When C15H13IN2OS (P-1) is calculated with r2SCAN+rVV10, the V/N is 10.8 Å3/atom.
We ran Hartree-Fock on Cs2Sn2Br5Cl (Pmc21) and found that its V/N is 44.0 Å3/atom.
When Ti2Au3 (C2/m) is calculated with EAM (force field), the V/N is 17.8 Å3/atom.
We ran r2SCAN on ordered AlAs0.25P0.75 (P-43m) and found that its V/N is 21.1 Å3/atom.
We ran r2SCAN+U on TlVCl2F (P4/mmm) and found that its V/N is 21.2 Å3/atom.
When BiSbO3 (R3c) is calculated with HSE06, the V/N is 17.2 Å3/atom.
When Ti2Rh3 (I4/mmm) is calculated with r2SCAN, the V/N is 14.7 Å3/atom.
When ordered Ga0.25Al0.75N (Cm) is calculated with HSE06, the V/N is 10.6 Å3/atom.
We ran r2SCAN on Ru2WSi (P4/mmm) and found that its V/N is 13.5 Å3/atom.
We ran r2SCAN on Y2Ti2Fe15 (R-3m) and found that its V/N is 14.2 Å3/atom.
We ran PBEsol on Y3Cu4Ge4 (Immm) and found that its V/N is 17.1 Å3/atom.
We ran r2SCAN+rVV10 on C8H20Cl4MoO2 (P21/c) and found that its V/N is 10.0 Å3/atom.
We ran r2SCAN on Zr2RhAs (Amm2) and found that its V/N is 18.6 Å3/atom.
When B19 VPt (Pmma) (+4.5% uniaxial strain along [001]) is calculated with rVV10, the V/N is 14.9 Å3/atom. Experimentally, unstrained VPt (P4/mmm) has a volume of 14.08 Å³/atom (diffraction).
We ran r2SCAN on LiSrVF6 (P-31c) and found that its V/N is 13.6 Å3/atom.
We ran PBEsol on Nowotny–Juza lithium zinc phosphide and found that its V/N is 15.2 Å3/atom. As measured, LiZnP (F-43m) has a volume of 16.08 Å³/atom (diffraction).